First-principles data

* Sn2O5S [P-421c], O self-interstitial (O_i), under the most favorable growth conditions for the defect: r2SCAN with HSE06 band edges defect formation energy ΔH_D,q (q = -1, E_F = E_V) 3.53 eV, defect formation energy ΔH_D,q (q = -2, E_F = E_V) 5.86 eV
* In2TiHf3C2 [P3m1]: r²SCAN absorption cross section per particle volume (C_abs/V) for a small sphere immersed in water, 400 to 700 nm 15 μm²/μm³, absorption cross section per particle volume (C_abs/V) for a small sphere immersed in water, 700 to 1350 nm 5.3 μm²/μm³
* CuGaS2 [Pmn21]: r²SCAN volume per atom 18.8 Å^3/atom [lab value: CuGaS2 (I-42d): volume 18.72 Å³/atom (diffraction)]
* SnCu2BaS4 [C2]: r²SCAN n-type DOS effective mass 0.35 mₑ, effective density of states for electrons at T = 300 K 5.3e+18 cm⁻³, gap to the next-higher conduction band 0.97 eV, hole mass 1.9 mₑ, hole density-of-states effective mass 2.8 mₑ, effective DOS N_v (T = 300 K) 1.1e+20 cm⁻³
* InAu2PdNi [P3m1]: PET-OMat-S (machine-learned potential) K_0 117 GPa
* AlGaCu2Sr2O7 [Ima2]: r²SCAN mean Cu spin magnetic moment including the spin polarization it induces 0.72 μ_B
* Er2O2Se [P-3m1]: r²SCAN (remark: 4f levels left out) pressure derivative of the band gap 11.9 meV/GPa, calculated volume deformation potential of the band gap a_V -1.51 eV, calculated direct-gap volume deformation potential a_V -3.27 eV, hydrostatic bulk modulus 127 GPa
* Zn2SiO4 phase II, C incorporated on the Si sublattice (C_Si), 1/8 substitution: PET-OMat-S (machine-learned potential) substitutional energy 5.71 eV
* In3Mg6La2 [P-62m]: r²SCAN calculated energy band gap 0.00 eV
* PtPd2Y3Li3Si3 [Cm], chemically ordered, Cm: LDA (remark: doubtful: it includes the strain energy of another functional's geometry) formation energy per atom -0.80 eV atom⁻¹
* cinnabar-type HgO, Tl incorporated on the Hg sublattice (Tl_Hg), 1/12 substitution: LDA (remark: doubtful: it includes the strain energy of another functional's geometry) substitutional energy -0.40 eV
* CsCeCdSe3 [Cmcm]: r2SCAN+rVV10 K/μ 1.60, longitudinal elastic wave velocity (v_l) 2.92 km s⁻¹, S-wave velocity V_S 1.71 km s⁻¹, average elastic wave velocity v_m 1.89 km s⁻¹, Debye temperature (Θ_D) 176 K, minimum phonon thermal conductivity 0.34 W/mK
* Bi/H-terminated diamond(100) stack: r2SCAN with HSE06 band edges (remark: this method failed its lab check) Schottky barrier height for electrons 4.89 eV, Schottky barrier height for holes 0.40 eV
* Ag3AsO4 [C2/c]: r²SCAN number of 4d electrons per silver atom in filled states 9.8, occupied Ag 4d band center relative to the valence band maximum -2.56 eV, number of 4s electrons per arsenic atom in filled states 0.5, occupied As 4s band center relative to the valence band maximum -9.82 eV, number of 4p electrons per arsenic atom in filled states 1.2, occupied As 4p band center relative to the valence band maximum -6.22 eV
* Sn2NaN2 [R-3m]: r2SCAN+rVV10 total magnetic moment per atom 0.00 μ_B/atom
* stibnite Sb2S3 [Pnma]: rev-vdW-DF2 elastic stiffness coefficient c33 52.9 GPa, elastic stiffness coefficient c44 30.6 GPa, elastic stiffness coefficient c66 7.5 GPa
* AgAcRaTe3 [Cmcm]: r2SCAN+rVV10 number of 4d electrons per silver atom in filled states 9.9, occupied Ag 4d band center relative to the valence band maximum -3.81 eV, number of 6d electrons per actinium atom in filled states 2.0, number of 5f electrons per actinium atom in filled states 0.5, occupied Ac 5f band center relative to the valence band maximum -2.34 eV, number of 5s electrons per tellurium atom in filled states 1.7
* GaBa3O5 [I4/mcm], neutral Ba vacancy defect (Vac_Ba) (8-fold site), 36-site supercell: GGA-PBEsol mean density of states in a window of roughly ±0.4 eV centred on E_F 1.128 states/eV per atom
* CsKCaF4 [I4mm]: r2SCAN shifted to the HSE06 gap photon energy at which the direct absorption coefficient reaches 1 μm⁻¹ 8.17 eV, calculated absorption edge offset above E_g 0.12 eV, photon energy at which the direct absorption coefficient reaches 10 μm⁻¹ 9.01 eV, absorption coefficient at 589 nm from direct transitions 0.00 per μm, ideal solar cell efficiency for a 0.5 μm thick absorber with direct absorption only 0.0 %
* Al3.5B0.5C3 [R-3m], random substitutional alloy: HSE calculated E_g (with SOC) 2.16 eV
* Ca2SiS4 [Pnma], temperature: 300 K: r²SCAN lattice thermal conductivity 3.9 W/mK, isotopically pure lattice thermal conductivity 3.9 W/mK, lattice thermal conductivity of a polycrystal with 100 nm grains 2.7 W/mK, thermal diffusivity α (lattice only) 2.6 mm²/s, ρc_v 1.47 MJ/(m³ K), mode-heat-capacity-weighted average anharmonic linewidth as a percentage of frequency 1.4
* CeZnPO [R-3m]: r²SCAN energy above the ground-state hull 0.0 meV/atom, E_coh per atom 4.96 eV atom⁻¹, ρ_calc 5.84 g/cm³
* Be4ZnS2Se3 [Imm2]: r²SCAN softest optical mode frequency at q = 0 (negative if unstable) 72.97 cm^-1, direction-averaged optical dielectric constant 5.496, zero-frequency electronic refractive index (directional average) 2.344
* In2ZnGeO6 [R3]: r²SCAN energy separation between the two highest valence bands 0.00 eV